First-principles data

r2SCAN gives HgGa2Se3 in P21/m a mass density of 4.98 g/cc, an energy relative to competing phases of 57 meV atom⁻¹ and a cohesive energy per atom of 2.81 eV per atom.
r2SCAN predicts that Ba2PdAu in P21/m has a V/N of 32.3 Å3/atom.
r2SCAN+rVV10 with HSE06 band edges predicts that the K2PtCl6(110) (Fm-3m)/ZnSe(110) (F-43m) heterojunction has a valence band lineup (K2PtCl6 measured from ZnSe) of -2.39 eV and a conduction band lineup (K2PtCl6 measured from ZnSe) of -1.81 eV.
r2SCAN gives HfZr3C4 in R-3m a mass density of 8.03 g/cc, an energy relative to competing phases of 2 meV atom⁻¹, a cohesive energy per atom of 7.76 eV per atom and an electronic DOS g(E_F) of 0.12 per eV per atom.
r2SCAN+U predicts that Co5V2O8(OH)4 in C2/m has an electron occupation of the 1s subshell per hydrogen atom of 0.3 and a mean energy of the filled hydrogen 1s states measured from the valence band edge of -6.88 eV.
r2SCAN + spin-orbit coupling predicts that electrons in BaTiV2O8 in P-3m1 has a thermoelectric power (TEP) at 900 K with doping of 1e+18 per cubic centimetre of -748 μV K⁻¹, a thermoelectric power (TEP) at 900 K with doping of 1e+19 per cubic centimetre of -550 μV K⁻¹, a thermoelectric power (TEP) at 900 K with doping of 1e+20 per cubic centimetre of -353 μV K⁻¹ and a thermoelectric power (TEP) at 900 K with doping of 1e+21 per cubic centimetre of -165 μV K⁻¹.
r2SCAN + spin-orbit coupling predicts that NaSb in P21/c (remark: The undoped crystal's own electrons and holes change the coefficient by 10 μV/K or more up to 10¹⁸ per cm³ at 600 K and up to 10¹⁹ at 900 K, and the second set's often at heavier doping and lower temperature too. Those values, of which some even have their sign reversed, hang on the gap, and on giving electrons and holes the same relaxation time. r2SCAN usually makes a gap too narrow. HSE06 gives these bands a gap of 0.89 eV) has a ratio of electrical conductivity to relaxation time at 600 K without doping of 0.0087 ×10¹⁸ per Ω m s and a ratio of electrical conductivity to relaxation time at 900 K without doping of 0.14 ×10¹⁸ per Ω m s.
r2SCAN+rVV10 predicts that amorphous In0.59Zn0.3Ga0.11O1.35 (remark: a learned potential made the glass) has a ρ of 6.399 g/cc, a Young's modulus of 104.452 GPa, an average cation coordination of 5.082, a mean nearest-neighbour bond distance of 2.097 Å and an energy of formation ΔE_f of -1.739 eV per atom.
r2SCAN gives Rb2AgHg in P21/m a bare intraband plasma frequency ħω_p of 2.84 eV, a lowest unscreened intraband plasma energy over electric-field directions of 1.95 eV, a position of the lowest plasmon resonance of 4.22 eV, a spectral width of the transmission window above the plasmon of 0.20 eV, an α_s (opaque sample) of 57 % and a VLT (10 nm film) of 49 %.
r2SCAN gives Ni3InGa2 in P6/mmm an ε″ (interband, 3 eV) of 8.6 and an ε″ (interband, 5 eV) of 9.9.
r2SCAN gives Mg3CuGa3 in C2/m a C46 of 4.1 GPa.
r2SCAN+rVV10 with HSE06 band edges predicts that the RuAs2(101) (Pnnm)/Te(10-10) (P3121) heterojunction has a valence band lineup (RuAs2 measured from Te) of -0.31 eV and a conduction band lineup (RuAs2 measured from Te) of 0.28 eV.
r2SCAN+rVV10 predicts that PuP2S6 in P42/m has a m_h* (ab plane) of 3.2 m_0 and a c-axis hole effective mass of 4.9 m_0.
r2SCAN gives Si on Hf's site next to Sr on Hf's site in monoclinic HfO2 in P21/c (remark: some electrons of Si_Hf–Sr_Hf(-4) may be the host's own; some electrons of Si_Hf(-2) may be the host's own) an E_b ((Si(Hf)-Sr(Hf)) (q = -4) formed from Si(Hf) (q = -2) + Sr(Hf) (q = -2), positive if bound) of -0.23 eV.
r2SCAN gives wurtzite AlN in P63mc a Fröhlich coupling constant α for electrons of 0.710, an E_b (electron polaron) of 81 meV, a polaron effective mass m*_p (electron) of 0.36 m_0, a Fröhlich coupling constant α for holes of 1.51, a hole polaron binding energy of 175 meV and a mean LO phonon frequency ω_LO of 113 meV.
PBEsol gives Ga3GeCN3 in Pm (in the Ga3SiCN3 lattice) (remark: without LO-TO splitting) a maximum zone-center phonon frequency (no LO-TO splitting) of 777 cm-1.
HSE06 + spin-orbit coupling gives holes in BaHfOS2 in P4/mmm a largest ratio of power factor to scattering time at 300 K with a thermopower of at least 100 μV/K in magnitude of 11 ×10¹⁰ W/(m K² s).
r2SCAN+rVV10 predicts that KFe(CO)3(CN)3 in R-3 has an average Bader volume of K of 20.4 Å^3, an average Bader volume of Fe of 7.9 Å^3, an average Bader volume of C of 10.3 Å^3, an average Bader volume of O of 20.5 Å^3 and an average Bader volume of N of 24.0 Å^3.
r2SCAN+rVV10 gives ScInTe2 in R3m a calculated E_g (with SOC) of 0.00 eV.
r2SCAN predicts that Cs2KZnF6 in Fm-3m has an ε″ (interband, 0.5 eV) of 0.00, an ε″ (interband, 0.75 eV) of 0.01, an ε″ (interband, 1 eV) of 1.0, an ε″ (interband, 1.25 eV) of 1.2, an ε″ (interband, 1.5 eV) of 0.32 and an ε″ (interband, 2 eV) of 0.00.
r2SCAN predicts that Pd3Tl in Pm-3m has a V/N of 16.6 Å3/atom. Measurements on Pd3Tl (I4/mmm) find a volume of 16.11 Å³/atom (diffraction).
r2SCAN predicts that V4NbCN4 in R3m has a V/N of 9.2 Å3/atom.
HSE06 + spin-orbit coupling predicts that Hf2TeS6 in C2/m has an intrinsic Seebeck coefficient at 900 K with DOS scattering of -749 μV K⁻¹.
r2SCAN predicts that Nb2MnPd in P4/mmm has a ρ × λ (worst axis) of 56.8 ×10⁻¹⁶ Ω m².